Calculated properties

Within PET-OMAD-S (machine-learned potential), antiperovskite Sc3InC is found to have a polycrystalline longitudinal sound velocity of 6.586 km/s, a polycrystalline shear wave velocity of 4.108 km/s and an elastic-constant Debye temperature TD of 511.8 K.

Within PBEsol, GaAlN2 (R3m) (-1.6% biaxial strain in the (0001) plane) is found to have a polycrystalline longitudinal sound velocity of 8.674 km/s, a polycrystalline shear wave velocity of 4.795 km/s and an elastic-constant Debye temperature TD of 722.4 K.

inverse perovskite La3InN was studied in MACE-MPA-0 (machine-learned potential), where its polycrystalline longitudinal sound velocity equals 3.975 km/s, its polycrystalline shear wave velocity equals 2.202 km/s and its elastic-constant Debye temperature TD equals 244.1 K.

Experimentally, Ca (Fm-3m) has a longitudinal speed of sound of 4.39 km/s, a transverse speed of sound of 2.49 km/s and a Debye temperature of 230 K (fcc, low-temperature value). Within PET-MAD-S 1.6 (machine-learned potential), fcc Ca (Fm-3m) is found to have a polycrystalline longitudinal sound velocity of 4.561 km/s, a polycrystalline shear wave velocity of 2.647 km/s and an elastic-constant Debye temperature TD of 249.3 K.

Within PBEsol, BeCdSSe (P3m1, No. 156) (-1.5% biaxial strain in the (0001) plane) is found to have a polycrystalline longitudinal sound velocity of 4.643 km/s, a polycrystalline shear wave velocity of 2.371 km/s and an elastic-constant Debye temperature TD of 291.0 K.

ordered ZnTe0.25Se0.75 (P-43m, No. 215) was studied in PBEsol, where its polycrystalline longitudinal sound velocity equals 4.222 km/s, its polycrystalline shear wave velocity equals 2.243 km/s and its elastic-constant Debye temperature TD equals 259.5 K.

Within PBEsol, ScInN2 (P4/mmm) (+2.4% shear strain between [001] and [110]) is found to have a polycrystalline longitudinal sound velocity of 7.366 km/s, a polycrystalline shear wave velocity of 4.293 km/s and an elastic-constant Debye temperature TD of 621.4 K.

SiTiC (Cmmm, No. 65) was studied in PBEsol, where its polycrystalline longitudinal sound velocity equals 7.409 km/s, its polycrystalline shear wave velocity equals 3.028 km/s and its elastic-constant Debye temperature TD equals 451.7 K.